Crystal & Space group & Case & Functional & Remark & Result & lab value \\
\hline
Ag1 Br1 Cl3 Cu1 & P1 & - & r²SCAN+D3(BJ) & - & mass per unit volume 4.238 g/cm³; lattice parameter along the a axis 7.044 Å; b-axis lattice constant 7.059 Å; unit cell dimension c 7.430 Å & - \\
Co5 Ir1 & Amm2 & - & r2SCAN meta-GGA & - & mass per unit volume 11.8 g/cm³ & - \\
Si$_{30.8}$Ti$_{3.7}$Y$_{2.2}$O$_{45.6}$N$_{17.7}$ glass & - & - & a learned potential & - & ρ$_{mass}$ 2.757 g/cm³; number density 74.972 atoms/nm³; ⟨CN_cation⟩ 4.195 & - \\
As4 Au1 Pt3 Sr2 & P$\bar{4}$m2 & - & r2SCAN meta-GGA & - & mass per unit volume 10.2 g/cm³ & - \\
Ge1 O4 Ta1 & P2$_1$2$_1$2$_1$ & - & r2SCAN meta-GGA & - & mass per unit volume 5.85 g/cm³; decomposition energy (negative if stable) 79 meV per atom; cohesive energy 6.27 eV/atom & - \\
YPd3S4 & Pm-3n & - & r2SCAN meta-GGA & - & mass per unit volume 6.00 g/cm³; decomposition energy (negative if stable) 3 meV per atom; cohesive energy 4.58 eV/atom; DOS at the Fermi level 0.42 per eV per atom & - \\
Ga4 S7 Zn1 & C2 & - & r2SCAN meta-GGA & - & mass per unit volume 3.70 g/cm³; cohesive energy 3.65 eV/atom & - \\
barium hexatitanate & P$\bar{1}$ & - & r2SCAN meta-GGA & - & mass per unit volume 3.93 g/cm³; decomposition energy (negative if stable) 25 meV per atom; cohesive energy 6.69 eV/atom & - \\
Bi3 Rb3 S8 U1 & R$\bar{3}$m & - & r²SCAN+rVV10 & - & mass per unit volume 5.09 g/cm³ & - \\
Li3 O10 Ti2 V3 & P$\bar{1}$ & - & r²SCAN+U & - & mass per unit volume 3.89 g/cm³; decomposition energy (negative if stable) 50 meV per atom & - \\
Np2SbO2 & I4/mmm & - & r²SCAN+rVV10 & - & mass per unit volume 10.42 g/cm³; decomposition energy (negative if stable) -43 meV per atom; cohesive energy 6.31 eV/atom; DOS at the Fermi level 0.46 per eV per atom & - \\
Ba2 O18 Ru7 & P$\bar{1}$ & - & r2SCAN meta-GGA & - & mass per unit volume 6.46 g/cm³; decomposition energy (negative if stable) -4 meV per atom; cohesive energy 5.19 eV/atom & - \\
Eu1 N2 Si1 & P2$_1$/c & - & r2SCAN meta-GGA & - & mass per unit volume 6.41 g/cm³; decomposition energy (negative if stable) 7 meV per atom; cohesive energy 5.49 eV/atom & - \\
O12 Pd1 Sr4 Ti3 & P$\bar{1}$ & - & r2SCAN meta-GGA & - & mass per unit volume 5.51 g/cm³ & - \\
amorphous Ge18.5Si15Se66.5 & - & - & a learned potential & - & ρ$_{mass}$ 3.504 g/cm³; number density 30.07 atoms/nm³; average coordination number Z 2.668 & - \\
Ge1 Si1 & Pmna & - & r2SCAN meta-GGA & - & mass per unit volume 3.910 g/cm³; average distance from each atom to its closest neighbor 2.382 Å; lattice parameter along the a axis 3.925 Å; b-axis lattice constant 7.852 Å; unit cell dimension c 5.551 Å; mean separation ⟨d⟩ between silicon and its 4 closest neighbors 2.378 Å & - \\
Ga2TeSe & P-6m2 & - & r²SCAN+rVV10 & - & mass per unit volume 5.23 g/cm³; decomposition energy (negative if stable) 32 meV per atom; cohesive energy 3.33 eV/atom & - \\
Cs1 Te2 Zr3 & Cmcm & - & rev-vdW-DF2 & - & mass per unit volume 6.41 g/cm³; decomposition energy (negative if stable) 41 meV per atom; DOS at the Fermi level 0.60 per eV per atom & - \\
TiMnGe & P-62m & - & DFT (PBEsol) & - & mass per unit volume 7.28 g/cm³; decomposition energy (negative if stable) -51 meV per atom; DOS at the Fermi level 0.38 per eV per atom & - \\
Hf2 La1 N3 & P$\bar{3}$m1 & - & r2SCAN meta-GGA & - & mass per unit volume 11.10 g/cm³; decomposition energy (negative if stable) -22 meV per atom; cohesive energy 7.02 eV/atom; DOS at the Fermi level 0.23 per eV per atom & - \\
Ca7 O48 Pb1 Pd8 Te8 & P$\bar{3}$ & - & r²SCANh & - & mass per unit volume 5.56 g/cm³; decomposition energy (negative if stable) 3 meV per atom & - \\
Cu1 Mg1 Mo2 N2 & P6$_3$/mmc & - & r2SCAN meta-GGA & - & mass per unit volume 7.54 g/cm³; cohesive energy 4.88 eV/atom; DOS at the Fermi level 0.532 per eV per atom & - \\
scandium sesquioxide & Immm & - & r2SCAN meta-GGA & - & mass per unit volume 3.65 g/cm³; cohesive energy 7.10 eV/atom & Sc2O3 (Ia-3): density = 3.864 g/cm³ (powder, given as specific gravity), cohesive energy = 7.07 eV per atom (heats of formation) \\
Nd3 O1 Zn1 & I4/mcm & NSP calculation & r2SCAN meta-GGA & - & mass per unit volume 7.26 g/cm³; DOS at the Fermi level 0.708 per eV per atom & - \\
YBi2SbO6 & P2/c & - & r²SCAN+U & - & mass per unit volume 7.06 g/cm³ & - \\
Cu1 Nd3 Se7 Sn1 & P6$_3$ & - & HSE06 hybrid DFT & - & mass per unit volume 6.30 g/cm³; decomposition energy (negative if stable) -20 meV per atom & density = 6.4953 g/cm³ (hexagonal, calculated from lattice parameters) \\
Cu1 La1 P2 & Fmm2 & - & r2SCAN meta-GGA & - & mass per unit volume 5.73 g/cm³ & - \\
Ti3VRu8Ge3Si & Pm-3m & - & r2SCAN meta-GGA & - & mass per unit volume 9.58 g/cm³; decomposition energy (negative if stable) 7 meV per atom; cohesive energy 6.06 eV/atom; DOS at the Fermi level 0.15 per eV per atom & - \\
lithium orthotellurate & R$\bar{3}$ & - & r2SCAN meta-GGA & - & mass per unit volume 3.859 g/cm³; average distance from each atom to its closest neighbor 1.925 Å; lattice parameter along the a axis 8.837 Å; unit cell dimension c 5.063 Å; mean Li-site bond distance (CN = 2) 1.938 Å & a = 7.92, c = 6.964 Å (diffraction) \\
Sb1 Te2 & P$\bar{3}$m1 & - & r²SCAN+D4 & - & mass per unit volume 6.49 g/cm³; decomposition energy (negative if stable) 68 meV per atom; DOS at the Fermi level 0.68 per eV per atom & - \\
VNiGe & P-6m2 & - & r2SCAN meta-GGA & - & mass per unit volume 7.976 g/cm³; average distance from each atom to its closest neighbor 2.438 Å; lattice parameter along the a axis 4.008 Å; unit cell dimension c 2.727 Å; shortest Ni–X distance (X any atom) 2.314 Å & - \\
Cu2 Mo1 O4 & Fd$\bar{3}$m & - & r2SCAN meta-GGA & elastically unstable & mass per unit volume 6.04 g/cm³ & - \\